alpha-vanadium pentoxide [Pmmn], +1.5% uniaxial strain along [010] by r2SCAN meta-GGA (remark: without LO-TO splitting) => highest zone-center phonon 1046 cm-1 [measured: unstrained V2O5 (Pmmn): highest zone-centre phonon 992 cm⁻¹ (Raman spectroscopy)]